Computed values

Q: What does PBEsol ΔSCF, scaled to measurement give for Gd3Al5O12 (Ia-3d)?
A: The E_abs(Ce³⁺, lowest 4f→5d) is 2.58 eV and the Ce³⁺ 5d–4f emission energy is 2.29 eV.